1. Co8TaTi3 in No. 160, neutral cobalt-site vacancy (VCo) (site 2 of 4), 36-atom host supercell, chemical potentials taken from the elemental phases: PET-OMat-S (machine-learned potential) defect formation enthalpy ΔHf 1.69 eV
2. Zn2BaSb2 in No. 62, at 300 kelvin: r2SCAN+rVV10 third- to second-order force ratio F3/F2 in percent at classical thermal displacements 23, % of heat-carrying phonon scattering from 4ph processes 10, coherences' conductivity κC as a percentage of total lattice thermal conductivity 10
3. Al2PSb in R3m: HSE06 computed VBM–CBM gap 1.07 eV
4. PdCo in No. 51, (001) biaxial strain, ε = -1.5%: vdW-DF electronic DOS in a window of about ±0.2 eV centered on the Fermi energy 1.053 states/eV per atom, average Fermi velocity 2.771 10⁵ m/s, electron spin polarization in an energy window around EF -76.98 %, maximum atom-resolved spin moment 1.846 μB; vs experiment: unstrained PdCo (alloy, Fm-3m): ordered moment = 2 μB (for Co, neutron diffuse scattering)
5. Zr6FeSb2 in P-62m: r²SCAN elastic stiffness constant C33 188.9 GPa, elastic stiffness constant C44 77.05 GPa, νH 0.271, longitudinal sound speed in the polycrystalline material 5.314 km s⁻¹, S-wave velocity of the polycrystalline material 2.978 km s⁻¹, θD from elastic constants 356.2 K
6. non-crystalline Al2O3-HfO2-La2O3-TiO2 (27.9 mol% HfO2, 17.1 mol% TiO2 and 12.4 mol% La2O3, balance Al2O3): r2SCAN+rVV10 (remark: a learned potential made the glass; this method failed its lab check; its conductivities tend to be low) Allen–Feldman κ at 100 K 0.396 W/m-K, Allen–Feldman κ at 150 K 0.592 W/m-K, Allen–Feldman κ at 200 K 0.744 W/m-K, Allen–Feldman κ at 250 K 0.857 W/m-K, Allen–Feldman κ at 400 K 1.04 W/m-K, Allen–Feldman κ at 500 K 1.11 W/m-K
7. BiMn2InO6 in R3: HSE06 magnitude of the largest Mn magnetic moment within atomic spheres 4.06 μB
8. HfNbC in Pmn21: r²SCAN volumetric mass density 10.35 g cm⁻³, energy above the convex hull of competing phases 102 meV/atom, cohesive energy 7.44 eV per atom, density of states at the Fermi level 0.35 per eV per atom